Q: What does DFT (PBE) give for RuCoSi4 in R-3m, No. 166?
A: The average volume per atom is 14.0 Å3/atom.

Q: What does DFT (r2SCAN) give for NaAuTe in Pmma, No. 51?
A: The average volume per atom is 30.3 Å3/atom.
As measured, NaAuTe (P63/mmc) has a volume of 25.54 Å³/atom (diffraction).